Simulation summary

crystal; space group; theory; mean atomic volume [Å^3/atom]; experiment
C19H20O4; P1; r2SCAN+rVV10; 8.6; volume 9.29 Å³/atom (296 K, diffraction)
Ga4Ni8V3Zr; Pm-3m; PET-OMat-S (machine-learned potential); 12.7; -